Experimental results

Measurements on ReB4 (hexagonal, puckered boron layers linked by B2 dumbbells, P63/mmc, 10 atoms per cell, 300 K, synchrotron powder XRD) yield a conventional cell volume of 80.43 Å³.
Measurements on Ce2O3 (D5_2 type, trigonal, P-3m1, Z = 1) yield a conventional cell volume of 79.01 Å³.